DFT-r2SCAN run on Cd2CrVO6 (#14) finished: density = 6.71 g/cm³, formation energy ΔE_cp relative to the most competing phases = 88 meV/atom, crystal binding energy relative to isolated atoms = 4.71 eV atom⁻¹
DFT-HSE06 run on HfZrO2Se2 (#146) finished: computed band gap = 3.08 eV
r2SCAN+rVV10 run on RbCu2VS4 (#40) finished: static dielectric constant κ = 8.0
r2SCAN+rVV10 run on LiTaN2 (#166) finished: density = 8.70 g/cm³, formation energy ΔE_cp relative to the most competing phases = 49 meV/atom, crystal binding energy relative to isolated atoms = 6.16 eV atom⁻¹
mBJ run on zinc-blende beryllium telluride, +2% uniaxial strain along [111], other dimensions held finished: harmonic average of the effective mass of holes over crystal directions = 0.331 m_e
DFT-r2SCAN run on alpha′-Ag3In, -1% biaxial strain in the (001) plane (remark: doubtful: the k-mesh, or the interpolation on it, may be too coarse) finished: lowest zone-center optical phonon frequency (negative if imaginary) = 84.28 cm-1
DFT-PBEsol run on half-Heusler ZrNiBi finished: electrical resistivity of a square nanowire 8 nm wide at room temperature = 59.7 μΩ·cm
DFT-r2SCAN run on Pb4CuO5 (#89) finished: density = 7.91 g/cm³, formation energy ΔE_cp relative to the most competing phases = 119 meV/atom, crystal binding energy relative to isolated atoms = 3.97 eV atom⁻¹
DFT-r2SCAN run on MoAl5B3C (#156) finished: density = 3.57 g/cm³, formation energy ΔE_cp relative to the most competing phases = 189 meV/atom, crystal binding energy relative to isolated atoms = 5.04 eV atom⁻¹, DOS at E_F = 0.25 per eV per atom
optB88-vdW run on Pt3Se4S2 (#146), 2D sheet, 1 layer finished: cleaving energy = 0.43 J/m²
DFT (LDA) run on ZnPbO2 (#99), +1.6% uniaxial strain along [110], other dimensions held finished: computed min. direct gap = 1.881 eV
DFT (LDA) run on 2H-lanthanum(II) bromide, 2D sheet, 2 layers finished: cleaving energy = 0.15 J/m²
PBE+D3 run on zinc-blende carborundum, -2% uniaxial strain along [110] (remark: doubtful) finished: average volume per atom = 10.2 A^3/atom; vs measured: unstrained SiC (F-43m): volume = 10.35 Å³/atom (diffraction)
DFT-r2SCAN run on Li2LaAl (#225) finished: ω_max(Γ) without LO-TO splitting = 324 cm-1, minimum optical vibrational frequency = 154 cm-1, La vibrational wavenumber (in phase with its own images) = 96 cm-1
PET-OMat-S+D3(BJ) (machine-learned potential) run on zinc-blende CdS (F-43m), +3.6% uniaxial strain along [111] finished: average volume per atom = 25.5 A^3/atom; vs measured: unstrained CdS (F-43m): volume = 24.81 Å³/atom (diffraction)
DFT-PBEsol run on MgBe2N2 (P-3m1), at 1.5 GPa (remark: without LO-TO splitting) finished: top zone-centre optical mode = 800 cm-1